{"formula": "Cd3P2 (tetragonal, P42/nmc, 40 atoms per cell)", "source": "experimental", "cell volume": "939.3 Å³, or 23.48 Å³ per atom"}
{"formula": "CrSb (NiAs type, P63/mmc, Z = 2)", "source": "experimental", "cell volume": "79.58 Å³, or 19.90 Å³ per atom"}
{"formula": "GdSiRu2C (Cmcm, 20 atoms per cell, 293 K, diffraction)", "source": "experimental", "cell volume": "303.4 Å³, or 15.17 Å³ per atom"}
{"formula": "RbGeBiS4 (P21/c, 28 atoms per cell, 153 K, diffraction)", "source": "experimental", "cell volume": "767.4 Å³, or 27.41 Å³ per atom"}
{"formula": "In2Mo15Se19 (In2Mo15Se19 type, R-3c, hexagonal axes, Z = 6)", "source": "experimental", "cell volume": "4723 Å³, or 21.86 Å³ per atom"}
{"formula": "MgEr2Se4 (normal cubic spinel, Fd-3m, Z = 8, 38 K, neutron powder diffraction)", "source": "experimental", "cell volume": "1521 Å³, or 27.16 Å³ per atom"}
{"formula": "KBaVO4 (Pnma, 28 atoms per cell, diffraction)", "source": "experimental", "cell volume": "478.3 Å³, or 17.08 Å³ per atom"}
{"formula": "C23H19N3S2 (C2, 94 atoms per cell, 173 K, diffraction)", "source": "experimental", "cell volume": "956.1 Å³, or 10.17 Å³ per atom"}
{"formula": "Li3Sb (DO18, P63/mmc, Z = 2)", "source": "experimental", "cell volume": "160 Å³, or 20.00 Å³ per atom"}
{"formula": "AsH9C6O6 (R3c, hexagonal axes, 132 atoms per cell, diffraction)", "source": "experimental", "cell volume": "1455 Å³, or 11.02 Å³ per atom"}
{"formula": "K2C2O5NH5S2 (P21/c, Z = 4, 293 K, diffraction)", "source": "experimental", "cell volume": "882.1 Å³, or 12.97 Å³ per atom"}
{"formula": "CaTe (cubic, Fm-3m, Z = 4)", "source": "experimental", "cell volume": "257 Å³, or 32.13 Å³ per atom"}
{"formula": "La2O2S (Ce2O2S type, P-3m1, 5 atoms per cell)", "source": "experimental", "cell volume": "97.39 Å³, or 19.48 Å³ per atom"}
{"formula": "TlBa2CaCu2O7 (P4/mmm, 13 atoms per cell, some Tl on Ca site)", "source": "experimental", "cell volume": "189.7 Å³, or 14.59 Å³ per atom"}
{"formula": "Pu5Pt3 (P63/mcm, Z = 2, diffraction)", "source": "experimental", "cell volume": "379.8 Å³, or 23.74 Å³ per atom"}
{"formula": "CoCs3Br5 (tetragonal, I4/mcm, 36 atoms per cell)", "source": "experimental", "cell volume": "1403 Å³, or 38.97 Å³ per atom"}
{"formula": "ScIn3 (Pm-3m, Z = 1, diffraction)", "source": "experimental", "cell volume": "88.72 Å³, or 22.18 Å³ per atom"}
{"formula": "TbBPd3 (Pm-3m, 5 atoms per cell, diffraction)", "source": "experimental", "cell volume": "70.86 Å³, or 14.17 Å³ per atom"}
{"formula": "Zr (β, bcc, Im-3m, 2 atoms per cell, high-temperature phase, stable above 1135 K)", "source": "experimental", "cell volume": "47.28 Å³, or 23.64 Å³ per atom"}
{"formula": "FeCO3 (R-3c, hexagonal axes, Z = 6, diffraction)", "source": "experimental", "cell volume": "292.7 Å³, or 9.76 Å³ per atom"}
{"formula": "Rb2PdBr6 (Fm-3m, Z = 4)", "source": "experimental", "cell volume": "1118 Å³, or 31.07 Å³ per atom"}
{"formula": "MnNi3 (L1_2, Pm-3m, 4 atoms per cell)", "source": "experimental", "cell volume": "46.27 Å³, or 11.57 Å³ per atom"}
{"formula": "EuZn2Ge2 (P4/nmm, 10 atoms per cell, single crystal, single-crystal X-ray diffraction)", "source": "experimental", "cell volume": "200.4 Å³, or 20.04 Å³ per atom"}
{"formula": "PaO (Fm-3m, Z = 4, diffraction)", "source": "experimental", "cell volume": "119.3 Å³, or 14.91 Å³ per atom"}